Simulation summary

## γ-Ni<sub>2</sub>SiO<sub>4</sub>, ε_[111] = -1.5%, uniaxial
hybrid DFT (HSE06) results
lattice parameter along the a axis: 8.033 angstrom
theoretical density: 5.370 g/cc
mean NN distance: 1.766 angstrom
smallest first-neighbour distance of silicon: 1.651 angstrom
longest Si–neighbour distance in the first coordination sphere: 1.653 angstrom
average transverse strain: 0.448 %
expt.: unstrained Ni2SiO4 (spinel, Fd-3m): a = 8.042 Å (X-ray powder diffraction), density 5.35 g/cm³

## La3BC2Br2 [Pnma]
DFT (r2SCAN) results
wavelength at the reflectance minimum: 610 nm
dip reflectance: 17 %

## ScGa<sub>7</sub>N<sub>8</sub> [Cm, no. 8], gallium monovacancy, Wyckoff site 4b, x = 0.34, y = 0.25, z = 0.17, growth conditions minimizing the defect formation energy
r2SCAN with HSE06 band edges results
remark: further charges may be stable
defect formation energy at the valence band maximum (q = +3): 3.46 eV
defect formation energy at the valence band maximum (q = +2): 4.80 eV
defect formation energy at the valence band maximum (q = +1): 5.96 eV
defect formation energy at the valence band maximum (q = 0): 7.11 eV
defect formation energy at the valence band maximum (q = -1): 8.73 eV
defect formation energy at the valence band maximum (q = -2): 10.68 eV

## AgGaSeTe [I2<sub>1</sub>2<sub>1</sub>2<sub>1</sub>, no. 24]
r2SCAN+SOC results
heat of formation: -0.42 eV per atom

## alpha-SnS, ISPIN = 1
r2SCAN+rVV10 results
mean atomic volume: 24.5 Å³/atom
expt.: SnS (Pnma): volume 24.54 Å³/atom (diffraction)

## Ag3Br [Pmma]
DFT (r2SCAN) results
photon-energy span of the hyperbolic band: 1.37 eV
C*<sub>ab</sub>: 5
perceptual lightness L*: 65
CIE a*: -2
color coordinate b*: 5
smallest principal plasma frequency ħω_p: 0.44 eV

## FrK2I3 [P-3m1]
r2SCAN + spin-orbit coupling results
valence-band spin-splitting energy: 0.00 meV
α (VB spin splitting): 0.00 eV Å
CB spin splitting: 0.00 meV
conduction-band spin-splitting constant α: 0.00 eV Å

## Cm AlGa<sub>3</sub>N<sub>4</sub>(010) [wurtzite (11-20)]/P-31m SrSb<sub>2</sub>O<sub>6</sub>(10-12) interface
r2SCAN+rVV10 with HSE06 band edges results
hole barrier from AlGa<sub>3</sub>N<sub>4</sub> into SrSb<sub>2</sub>O<sub>6</sub>: 2.80 eV
electron barrier from SrSb<sub>2</sub>O<sub>6</sub> into AlGa<sub>3</sub>N<sub>4</sub>: 1.68 eV

## gamma-TiCu [P4/nmm, no. 129], +3% equibiaxial strain in (110), other strain components zero
DFT (r2SCAN) results
wavenumber of the lowest-lying optical phonon at the Brillouin zone centre (negative if imaginary): 152.1 cm-1

## cubic TiAl<sub>3</sub>
HSE03 results
DOS near E<sub>F</sub> (about ±0.2 eV): 0.520 states/eV per atom
Fermi velocity averaged over the Fermi surface: 5.600 10⁵ m/s

## FeO [I-4m2, no. 119]
r2SCAN+U results
maximum local magnetic moment: 3.30 μB
J<sub>s</sub>: 0.00 T
min(E<sub>non</sub>-FM) − E<sub>FM</sub>: -127 meV per magnetic atom
expt.: FeO (Fm-3m): ordered moment 4.03 μB (for Fe, for the composition Fe₀.₉₉O, at 8 K, by neutron diffraction, on a powder)

## PdPt<sub>2</sub>Zn<sub>3</sub> [P4/mmm, no. 123]
DFT (r2SCAN) results
main component V<sub>zz</sub> of the EFG tensor at Pd: 6.76 ×10²¹ V/m²
EFG asymmetry parameter η at the Pd site: 0.00
modulus of the palladium nuclear quadrupole coupling e²Qq/h: 108 MHz
position of the highest-frequency peak in the palladium NQR spectrum: 32.4 MHz

## AsO<sub>2</sub>, substitutional bromine impurity at the oxygen site (site 1 of 3) in a sheet, sublattice concentration 1/16
optPBE-vdW results
remark: doubtful: it includes the strain energy of another functional's geometry
substitution energy: 0.91 eV

## corundum-type Mg<sub>4</sub>Ta<sub>2</sub>O<sub>9</sub> [P-3c1, no. 165], substitutional chlorine impurity at the oxygen site, 12g site at (0.03, 0.35, 0.92), under growth conditions most favorable to the defect
r2SCAN with HSE06 band edges results
defect formation energy at the valence band maximum (q = +1): -1.89 eV
defect formation energy at the valence band maximum (q = 0): 3.06 eV
defect formation energy at the valence band maximum (q = -1): 8.40 eV

## Pb<sub>8</sub>MnFe<sub>2</sub>F<sub>24</sub> [P2<sub>1</sub>/c, no. 14]
r2SCAN+U results
site-resolved magnetic moment (Mn): -4.18 μB
site-resolved magnetic moment (Fe): 4.06 μB

## Mo0.5W0.5S2 on WSe2
r2SCAN+rVV10 with HSE06 band edges results
remark: this method failed a lab check: barrier for holes
hole barrier from WSe<sub>2</sub> into Mo<sub>0.5</sub>W<sub>0.5</sub>S<sub>2</sub>: 0.811 eV

## Ho<sub>3</sub>GaS<sub>6</sub> [Cmc2<sub>1</sub>, no. 36], for T = 300 K
DFT (r2SCAN) results
κ<sub>lat</sub> (a axis): 3.5 W/mK
phonon thermal conductivity along b: 2.6 W/mK
lattice thermal conductivity κ<sub>l</sub> in the c direction: 3.7 W/mK

## double perovskite Sr<sub>2</sub>YRuO<sub>6</sub>
DFT (r2SCAN) results
shear elastic modulus: 72.1 GPa
tensile modulus: 186 GPa
Poisson's ratio ν: 0.29
theoretical density: 5.60 g/cc
bulk modulus under hydrostatic loading: 150 GPa
Ranganathan–Ostoja-Starzewski anisotropy index: 0.30

## AgCuIrO<sub>4</sub> [Imma, no. 74]
r2SCAN+U results
net magnetization: 0.14 Bohr magnetons per atom

## La<sub>3</sub>OsO<sub>7</sub> [Cmcm, no. 63]
hybrid DFT (HSE06) results
calculated band gap: 2.42 eV

## C2/m SrBi<sub>2</sub>O<sub>4</sub>(100) on top of Cmcm Ta<sub>3</sub>N<sub>5</sub>(001)
r2SCAN+rVV10 results
work of separation: 1.15 J/m²
shortest nearest-neighbor distance across the interface: 1.97 angstrom
interface dipole Δ: -2.09 eV

## Ba<sub>3</sub>MnNpS<sub>6</sub> [R-3c, no. 167]
r2SCAN+rVV10 results
formation energy relative to the convex hull: 0.0 meV atom⁻¹
cohesion energy: 5.15 eV per atom
theoretical density: 5.24 g/cc
heat of formation with spin-orbit effects included: -2.102 eV per atom

## SrLaFeSnO<sub>6</sub> [Pc, no. 7]
DFT (r2SCAN) results
mean-field estimate of the ordering temperature: 74 K
Curie-Weiss temperature θ<sub>CW</sub>: -183 K

## YTaN [R-3m, no. 166]
DFT (r2SCAN) results
heat of formation: -1.01 eV per atom

## Ba<sub>3</sub>Th<sub>2</sub>HfAs<sub>6</sub> [C2/m, no. 12]
r2SCAN+rVV10 results
mean Bader atomic volume of barium: 28.0 Å3
mean Bader atomic volume of thorium: 23.5 Å3
mean Bader atomic volume of hafnium: 15.6 Å3
mean Bader atomic volume of arsenic: 35.3 Å3

## PbB4O7 [Pmn21], interstitial O
r2SCAN with HSE06 band edges results
no-phonon line energy for electron trapping by the defect in charge state +1: 4.76 eV
lattice relaxation energy for electron capture by the +1 charge state: 1.05 eV
luminescence band maximum for radiative capture of an electron by the defect with charge +1: 3.71 eV
full width at half maximum of the emission band at 300 K for electron capture at charge +1: 0.71 eV

## (010)-oriented Pb<sub>5</sub>ZrTi<sub>4</sub>O<sub>15</sub> surface [Cmm2, no. 35], terminated by half a plane of O, with PbTiO, 2 O, PbTiO, 2 O and PbZrO beneath, from the bulk band edges
DFT (r2SCAN) results
surface ionization potential: 6.11 eV

## EuGe2-type CaSi<sub>2</sub>
DFT (r2SCAN) results
B<sub>0</sub>: 65 GPa

## Ag(001) on a Sc<sub>2</sub>Si<sub>2</sub>O<sub>7</sub>(110) (thortveitite structure) substrate
r2SCAN+rVV10 with HSE06 band edges results
Φ<sub>Bn</sub>: 1.73 eV

## Na4Ce3NpS8 [R-3m]
r2SCAN shifted to the HSE06 gap results
real part of the refractive index at 589 nm with the electric field perpendicular to c: 2.62
refractive index for 589 nm light polarised parallel to the c-axis: 2.19

## Nd<sub>2</sub>CuScS<sub>5</sub> [Cmc2<sub>1</sub>, no. 36]
DFT (r2SCAN) results
heat of formation: -2.00 eV per atom

## WTeSe on ZrSe2
r2SCAN+rVV10 with HSE06 band edges results
remark: this method failed a lab check: barrier for holes
hole barrier from ZrSe<sub>2</sub> into WTeSe: -0.528 eV